Calculated properties

## tetragonal NaGaSi2Te6 [#140]
PBEsol results
mean atomic volume: 32.2 A^3/atom

## orthorhombic Mg5Pt [#63]
r2SCAN results
ωp: 5.60 eV
rms Fermi velocity ⟨v_F²⟩^(1/2): 8.38 ×10⁵ m/s
ρ0 × λ: 13.9 ×10⁻¹⁶ Ω m²
smallest intraband plasma frequency: 5.21 eV
maximum plasma frequency: 6.19 eV
resistivity–mean free path product along the best axis: 11.7 ×10⁻¹⁶ Ω m²

## orthorhombic IrCd4 [#68]
r2SCAN results
formation energy per atom: 0.15 eV per atom

## orthorhombic Pd2In [#62]
r2SCAN results
L* (CIELAB colour): 81
CIE a*: 2
CIE b*: 7
C*: 7

## rhombohedral ZnAlPSe [#160]
r2SCAN results
specific heat (300 K): 0.439 J g⁻¹ K⁻¹

## orthorhombic BaPb3Se4 [#65], lattice fixed to that of SrPb3Se4
PBEsol results
lowest optical phonon frequency at Γ (imaginary shown as negative): 34.12 cm⁻¹

## K2SnBr6 [P4/mnc]
r2SCAN+rVV10 results
dE_g/dP: -18.4 meV/GPa
calculated slope of Eg versus the natural logarithm of volume: 0.32 eV
calculated slope of the minimum direct gap vs. ln(V/V0): 0.32 eV
bulk modulus (K): 17.1 GPa
measured: K2SnBr6 (phase not stated): bulk modulus 12.5 GPa

## orthorhombic ZrGeSe3S [#36]
r2SCAN+rVV10 results
electron effective mass along a: 0.34 m_0
electron effective mass along b: 0.98 m_0
effective mass of electrons along the crystallographic c axis: 1.4 m_0

## monoclinic Fe3Al2Si3O12 [#9]
r2SCAN+U results
mean on-site interatomic force constant (IFC) for Fe: 118 N/m
mean on-site interatomic force constant (IFC) for Al: 324 N/m
mean on-site interatomic force constant (IFC) for Si: 721 N/m
mean on-site interatomic force constant (IFC) for O: 311 N/m

## orthorhombic kappa-gallium sesquioxide
r2SCAN results
high-frequency edge of the phonon DOS: 778 cm⁻¹
highest zone-center longitudinal optical phonon frequency: 778 cm⁻¹
first moment of the normalized phonon density of states: 387 cm⁻¹
equivalent Debye temperature for the first phonon frequency moment: 743 K
width of the largest phonon bandgap: 0 cm⁻¹
vibrational zero-point energy: 72.0 meV/atom
measured: Ga2O3 (C2/m): Debye temperature 562 K (single crystal, from elastic constants measured by resonant ultrasound spectroscopy)

## monoclinic Cs2NbBr4F2 [#12]
r2SCAN+rVV10 shifted to the HSE06 gap results
n (λ = 589 nm, E at 10° to a): 1.70
index of refraction along b at a wavelength of 589 nm: 1.84
index of refraction at 589 nm almost perpendicular to the ab-plane: 1.84

## hexagonal La3TiSb5(10-10) surface [#193], outermost layer La, subsurface Sb
r2SCAN+rVV10 results
azimuthally averaged tensile surface stress: 0.5 N/m

## monoclinic Pd2Pt3Cu3 [#12]
r2SCAN results
imaginary part of the dielectric constant due to interband transitions at 3 eV: 12
imaginary part of the dielectric constant due to interband transitions at 5 eV: 5.1

## orthorhombic BeGeN2 [#33], temp. 300 K
r2SCAN results
phonon thermal conductivity (κph): 67 W/(m·K)
isotopically pure lattice thermal conductivity: 79 W/(m·K)
κ_lat (grain size 100 nm): 21 W/(m·K)
lattice thermal diffusivity (D_lat): 26 mm²/s
constant-volume volumetric heat capacity ρc_v: 2.63 MJ/(m³ K)
heat-capacity-weighted anharmonic phonon linewidth as a percentage of frequency: 0.24

## tetragonal Ca2ZnWO6 [#87]
r2SCAN results
remark: without LO-TO splitting
ω_max(Γ): 860 cm⁻¹

## trigonal HfTe [#164], spin-paired calculation
r2SCAN+rVV10 results
mean atomic volume: 27.6 A^3/atom

## tetragonal NbMnNi2 [#139]
RPA@PBEsol results
remark: doubtful: it includes the strain energy of another functional's geometry
formation energy per atom: -0.15 eV per atom

## Ca4Ti3O10 [Pbca], at 300 K
r2SCAN results
a-axis phonon thermal conductivity κph: 2.6 W/(m·K)
b-direction phonon thermal conductivity kph: 2.8 W/(m·K)
κ_lat (c axis): 2.3 W/(m·K)

## tetragonal Cd4AlPTe4 [#82]
r2SCAN+rVV10 results
total magnetic moment per atom: 0.00 μB per atom

## orthorhombic Ba2MgAu4Ge3 [#21], In_Ge (5-fold site), site fraction 1/9
SG4 results
density of states within about 0.4 eV of the Fermi energy: 0.456 states/eV per atom

## rhombohedral tetraarsenic triselenide (As4Se3) [#166]
vdW-DF3-opt1 results
lowest optical phonon frequency at Γ (imaginary shown as negative): 38.47 cm⁻¹

## trigonal HfZr2Se6 [#164]
HSE06 results
calculated band gap: 1.00 eV

## monoclinic Li2MgHfSe4 [#10]
r2SCAN results
Hf 5d PDOS per atom integrated over occupied states: 2.6
Se 4p PDOS per atom integrated over occupied states: 5.0
occupied Se 4p band center relative to the valence band maximum: -2.25 eV

## rhombohedral Li4ZnN2 [#166]
LDA results
mh* (harmonic average over directions): 1.151 m_0

## tetragonal MoPt3 [#139]
r2SCAN results
total DOS at the Fermi energy calculated with SOC: 0.67 per eV per atom

## monoclinic MgSn4 [#14]
r2SCAN results
shortest Sn–Sn bond length: 2.90 angstrom
first-neighbor distance r(Mg–Sn): 2.93 angstrom

## monoclinic K2Li2ThSe4 [#12]
r2SCAN+rVV10 results
K 3p PDOS per atom integrated over occupied states: 6.0
occupied K 3p band center relative to the valence band maximum: -13.06 eV
Th 6d PDOS per atom integrated over occupied states: 2.3
Th 5f PDOS per atom integrated over occupied states: 0.6
occupied Th 5f band center relative to the valence band maximum: -0.71 eV
Se 4p PDOS per atom integrated over occupied states: 4.9

## MoFe2ScN [P4/mmm]
r2SCAN results
a-axis lattice constant: 3.958 angstrom
c: 4.112 angstrom
D_calc: 6.873 g/cc
mean distance to the closest neighbouring atom: 2.158 angstrom

## triclinic C9H9NO5S [#2]
r2SCAN+rVV10 results
C 2p PDOS per atom integrated over occupied states: 2.8
occupied C 2p band center relative to the valence band maximum: -4.80 eV
H 1s PDOS per atom integrated over occupied states: 0.6
occupied H 1s band center relative to the valence band maximum: -5.90 eV
O 2p PDOS per atom integrated over occupied states: 4.8
occupied O 2p band center relative to the valence band maximum: -3.19 eV

## Eu3Ta2N6 [I4/mmm]
r2SCAN results
wavelength of the reflectance dip: 700 nm
reflectance at the dip: 24 %

## tetragonal Y5MgAl4 [#123]
r2SCAN results
imaginary part of the dielectric constant due to interband transitions at 0.5 eV: 16
imaginary part of the dielectric constant due to interband transitions at 0.75 eV: 13
imaginary part of the dielectric constant due to interband transitions at 1 eV: 23
imaginary part of the dielectric constant due to interband transitions at 1.25 eV: 30
imaginary part of the dielectric constant due to interband transitions at 1.5 eV: 40
imaginary part of the dielectric constant due to interband transitions at 2 eV: 27

## monoclinic Ge3WN6 [#11]
r2SCAN results
D_calc: 6.70 g/cc
energy relative to competing phases: 86 meV/atom
cohesive energy (E_coh): 5.00 eV per atom